DFT results

With DFT-r2SCAN, we obtain for the (112) surface of LiNiSn in Pnma (no spin) a work function of 4.0 eV. With DFT-r2SCAN, we obtain for Li₂B₄O₇ (LB4) in I4₁cd (at a temperature of 300 K) a lattice thermal conductivity within one 100 nm grain (a) of 2.5 W/(m K), a lattice thermal conductivity within one 100 nm grain (b) of 2.5 W/(m K) and a lattice thermal conductivity within one 100 nm grain (c) of 1.9 W/(m K). Calculations on the Se_Cd defect in ordered Hg₀.₂₅Cd₀.₇₅Se in Pmn2₁ (2a site at x = 0, y = 0.83, z = 0.5, growth conditions giving the lowest defect formation energy) with r2SCAN+rVV10 with HSE06 band edges yield a formation energy with Fermi level at valence band top (charge +2) of 0.73 eV, a formation energy with Fermi level at valence band top (charge +1) of 0.94 eV, a formation energy with Fermi level at valence band top (charge 0) of 1.34 eV, a formation energy with Fermi level at valence band top (charge -1) of 2.75 eV and a formation energy with Fermi level at valence band top (charge -2) of 3.95 eV. Calculations on B2 C2 Li1 Na1 in P6̄m2 with PBEsol+D3 yield a theoretical smallest direct gap of 0.988 eV. With DFT-r2SCAN, we obtain for Pt1 Rh4 Zn5 in P4/mmm a states at the Fermi level per eV per atom of its element (Rh 4d) of 0.62, a states at the Fermi level per eV per atom of its element (Pt 5d) of 0.17 and a states at the Fermi level per eV per atom of its element (Zn 3d) of 0.018. With DFT-r2SCAN, we obtain for Pd7Au3Zn2 in Fmmm a unscreened plasma energy of free electrons of 4.90 eV, a least unscreened plasma energy over polarisations of 4.80 eV, a plasmonic quality −ε1/ε2 at 633 nm of 0.44, a sunlight absorbed by an opaque piece of 34 %, a daylight through a 10 nm film of 28 % and a width of hyperbolic range of 0.00 eV. Calculations on Cl4 I2 K2 Re1 in I4/mmm with DFT-HSE06 yield a theoretical band gap of 2.8 eV. Calculations on ordered In₀.₇₅Al₀.₂₅P in I4̄2m (-1.6% isotropic strain within the (100) plane) with DFT (LDA) yield a theoretical smallest direct gap of 1.024 eV. Experiment gives In0.75Al0.25P (alloy, P63mc) a band gap of 2.05 eV (nanostructure, 300 K, cathodoluminescence). With DFT-HSE06, we obtain for Ba1 Ca6 K1 La3 Sr1 in I4mm a volume of 47 Å³/atom. Calculations on Br5 Li1 Np1 Tl1 in C2/c with r2SCAN+rVV10 yield an energy above hull of 81 meV/atom, a cohesive energy of 3.62 eV/atom, a density of 5.19 g/cm³ and a formation energy with spin-orbit coupling of -1.528 eV/atom. With r2SCAN+rVV10, we obtain for a self-trapped electron in Sr2SnS4 in Ama2 a trapping energy of 0.57 eV, a level below conduction band of 1.52 eV, a distortion energy of 0.95 eV and a hopping barrier of 0.25 eV. Calculations on Ag1 S4 Zr2 in Fd3̄m with DFT-r2SCAN yield a field gradient's asymmetry (S) of 0.00, a quadrupole coupling size (S) of 3.93 MHz and a highest NQR line (S) of 1.97 MHz. Calculations on As1 P2 Pd8 in Cm with DFT-r2SCAN yield a states at the Fermi level of 0.38 per eV per atom. With r2SCAN+U, we obtain for Mg1 Mn2 Na1 O4 in P1̄ a net magnetic moment of 0.0 μB/atom. Calculations on Ag1 Ga1 Ge1 Se4 in I4̄ with DFT-r2SCAN yield a powder d of 40.9 pm/V, a largest d with pump and harmonic polarised alike of 55.9 pm/V and a Miller ratio of 0.168 pm/V. With r2SCAN with spin–orbit coupling, we obtain for Mg1 P4 Si2 Zn1 in I4̄ a undoped Seebeck coefficient (a, 900 K) of -403 μV/K and a undoped Seebeck coefficient (c, 900 K) of -179 μV/K. With DFT-r2SCAN, we obtain for Al1 Hf1 Si1 in Cmcm an electrons per atom (filled shells, Hf 5d) of 3.3, a band centre from the Fermi level (filled shells, Hf 5d) of -2.87 eV, an electrons per atom (filled shells, Al 3p) of 2.1, a band centre from the Fermi level (filled shells, Al 3p) of -5.17 eV, an electrons per atom (filled shells, Si 3p) of 3.0 and a band centre from the Fermi level (filled shells, Si 3p) of -4.13 eV. Calculations on C₁₃H₁₁Cl₂N₂Sb in P2₁/m with r2SCAN+rVV10 yield a mean electron effective mass of 3.10 m_e. Calculations on Cu1 Li1 O4 Pd1 in Imma with DFT-r2SCAN yield a hole mass (along a) of 0.75 m_e, a hole mass (along c) of 14 m_e and a hole mass (along b) of 22 m_e. Calculations on Br6 Sn1 Zn1 in R3̄ with DFT-r2SCAN (remark: doubtful) yield a mean electronic relative permittivity of 5.283 and a long-wavelength refractive index (mean over directions) of 2.299. With DFT-r2SCAN, we obtain for Co3 Ge5 Nd2 in Ibam a states at the Fermi level of 0.51 per eV per atom. Calculations on Pnma GeSe(001) on Pnma NdGaO3(100) with r2SCAN+rVV10 yield a work of separation of 0.74 J/m², a shortest distance across of 1.87 Å and an interface dipole of -0.12 eV. Calculations on Cr1 Rh1 Ta2 V2 in Pm with r2SCAN+rVV10 yield a density of states within about 0.4 eV of the Fermi level of 0.693 states/eV per atom. Calculations on Sr2AgGa4Ge3 in P-4m2 with DFT-r2SCAN yield a colour CIELAB (L*) of 81, a colour CIELAB (a*) of 3, a colour CIELAB (b*) of 3 and a colour CIELAB (C*) of 4. Calculations on Mg1 Ru5 Sc4 in P4/mmm with DFT-r2SCAN yield a bulk modulus of 145 GPa. With GW (G0W0@r2SCAN), we obtain for SiC (carborundum) in Imm2 (+1.6% isotropic strain within the (100) plane) a theoretical band gap of 1.2 eV. Experimentally, unstrained SiC (phase not stated) has a band gap of 3.0 eV (indirect, at low temperature). With HSE06 with spin–orbit coupling, we obtain for O11 Sn4 Sr4 in Pm a undoped conductivity over relaxation time (600 K) of 0.0093 ×10¹⁸ per Ω m s and a undoped conductivity over relaxation time (900 K) of 0.13 ×10¹⁸ per Ω m s. With DFT-r2SCAN, we obtain for O13 Zr12 in C2 a net magnetic moment of 0.0 μB/atom. Calculations on B1 C1 Ca3 Cl2 N1 in Pnma with DFT-r2SCAN yield a rms displacement along one axis at 298 K (Ca) of 0.096 Å, a rms displacement along one axis at 298 K (B) of 0.088 Å, a rms displacement along one axis at 298 K (C) of 0.094 Å, a rms displacement along one axis at 298 K (N) of 0.105 Å and a rms displacement along one axis at 298 K (Cl) of 0.108 Å. With DFT-r2SCAN, we obtain for Pt4 Rh1 Ru1 in P4/mmm a states at the Fermi level of 1.04 per eV per atom. With PBEsol+DMFT, we obtain for Fe1 Hf3 Rh2 in P4/mmm (-1.2% isotropic strain within the (001) plane) a largest lasting moment of a d shell in the paramagnet of 0.645 μB, a largest instantaneous moment of a d shell of 1.777 μB and a mass enhancement of the quasiparticles of 1.460. With r2SCAN+rVV10 and r2SCAN, we obtain for Ag2 Ba1 S1 Se3 Ti1 in P1 (remark: signs depend on the cell's orientation) a piezoelectric stress coefficient (e11) of -0.01 C/m², a piezoelectric stress coefficient (e12) of -0.11 C/m², a piezoelectric stress coefficient (e13) of 0.05 C/m², a piezoelectric stress coefficient (e14) of -0.04 C/m², a piezoelectric stress coefficient (e15) of 0.12 C/m² and a piezoelectric stress coefficient (e16) of -0.01 C/m².